tetragonal Cu2GaAlS4 (I-4) by HSE06 -> calculated least direct gap 2.61 eV
orthorhombic lanthanum gallate (Pnma), at the r2SCAN geometry by G0W0@HSE06 -> calculated least direct gap 6.49 eV [measured: band gap = 4.4 eV (orthorhombic perovskite)]
Ba2CaWO6 (Fm-3m) by HSE06 -> calculated least direct gap 4.32 eV, calculated band gap with spin-orbit coupling 4.25 eV, calculated least direct gap with spin-orbit coupling 4.31 eV [measured: Ba2CaWO6 (I4/m): optical gap = 3.6 eV (at room temperature, from the onset of optical absorption), band gap = 3.6 eV (powder, diffuse reflectance)]
monoclinic (NO2)RhF6 (P2/m) by HSE06 -> calculated least direct gap 2.07 eV
NiSiSe3 (C2/m) by HSE06 -> calculated least direct gap 2.43 eV, calculated band gap with spin-orbit coupling 2.00 eV
Ge5Se4S (C2/m) by HSE06 -> calculated least direct gap 0.15 eV, calculated band gap with spin-orbit coupling 0.13 eV, calculated least direct gap with spin-orbit coupling 0.13 eV
Mg2CdV2O8 (Cmce) by HSE06 -> calculated least direct gap 4.69 eV
orthorhombic NiZrSnS3 (Cmcm) by HSE06 -> calculated least direct gap 0.32 eV, calculated band gap with spin-orbit coupling 0.31 eV, calculated least direct gap with spin-orbit coupling 0.32 eV
cubic CsBiO3 (Fd-3m) by HSE06 -> calculated least direct gap 0.56 eV
orthorhombic InAlN2 (Pmc21) by HSE06 -> calculated least direct gap 2.51 eV, calculated band gap with spin-orbit coupling 2.51 eV [measured: Al0.5In0.5N (alloy, wurtzite, P63mc): optical gap = 2.56 eV (film, sputtered on sapphire, degenerate n-type 10^20-10^21 cm-3, Burstein-Moss shifted)]
monoclinic La2(CN2)3 (C2/m) by HSE06 -> calculated least direct gap 3.83 eV
Cd2MnTe3 (P3m1) by HSE06 -> calculated least direct gap 2.01 eV, calculated band gap with spin-orbit coupling 1.82 eV
tetragonal Ba2AgInO4 (P4/mbm) by HSE06 -> calculated least direct gap 2.56 eV
monoclinic TlIn5Br6 (C2/m) by HSE06 -> calculated least direct gap 1.72 eV, calculated band gap with spin-orbit coupling 1.66 eV, calculated least direct gap with spin-orbit coupling 1.66 eV
monoclinic C8H8OS2 (P21) by HSE06 -> calculated least direct gap 4.82 eV, calculated band gap with spin-orbit coupling 4.50 eV
monoclinic Na2BaCeBr8 (P2/m) by r²SCAN+rVV10 -> calculated least direct gap 0.33 eV
monoclinic C16H10AgClN2O4 (Pc) by HSE06 -> calculated least direct gap 2.89 eV, calculated band gap with spin-orbit coupling 2.86 eV
monoclinic K4CuCl5 (P2/c) by HSE06 -> calculated least direct gap 4.74 eV
antifluorite potassium telluride, using the r2SCAN-rVV10 relaxed structure by G0W0@r²SCAN -> calculated least direct gap 4.07 eV
rhombohedral LiHf2Co2CuSn2 (R3m) by HSE06 -> calculated least direct gap 0.84 eV
orthorhombic magnesium oxide (MgO) (Ibam) by r2SCAN -> calculated least direct gap 3.75 eV [measured: MgO (rock-salt, Fm-3m): band gap = 7.8 eV (approximate)]
Ga4O5 (Pnma) by r2SCAN -> calculated least direct gap 3.03 eV
orthorhombic RbPbCuF6 (Imma) by r²SCAN+U -> calculated least direct gap 0.38 eV, calculated band gap with spin-orbit coupling 0.37 eV
KZnCrCl6 (P-31c) by r²SCAN+U+rVV10 -> calculated least direct gap 2.97 eV
Y5As2O10Cl (C2/m) by HSE06 -> calculated least direct gap 4.48 eV, calculated band gap with spin-orbit coupling 4.33 eV
rhombohedral silver bismuth sulfide (AgBiS2) (R-3m) by HSE06 -> calculated least direct gap 1.85 eV, calculated band gap with spin-orbit coupling 0.68 eV, calculated least direct gap with spin-orbit coupling 1.37 eV [measured: AgBiS2 (alloy, Fm-3m): band gap = 0.79 eV (photothermal deflection spectroscopy)]
monoclinic barium carbide (BaC2) (C2/c) by GW (G0W0@r²SCAN) -> calculated least direct gap 4.39 eV, quasiparticle weight at valence top 0.77, quasiparticle weight at conduction bottom 0.83, calculated band gap with spin-orbit coupling 4.28 eV, calculated least direct gap with spin-orbit coupling 4.39 eV
orthorhombic LiMnAlO4 (Imma) by HSE06 -> calculated least direct gap 4.13 eV
Y4Al4O11 (P1) by HSE06 -> calculated least direct gap 3.01 eV
tetragonal BaSnN2 (I-42d) by HSE06 -> calculated least direct gap 2.51 eV, calculated band gap with spin-orbit coupling 2.51 eV, calculated least direct gap with spin-orbit coupling 2.51 eV
tetragonal Li6FeCl8 (I4/mmm) by HSE06 -> calculated least direct gap 3.93 eV
tetragonal Ba3PbCl4F4 (P4mm) by HSE06 -> calculated least direct gap 5.62 eV, calculated band gap with spin-orbit coupling 4.93 eV, calculated least direct gap with spin-orbit coupling 4.96 eV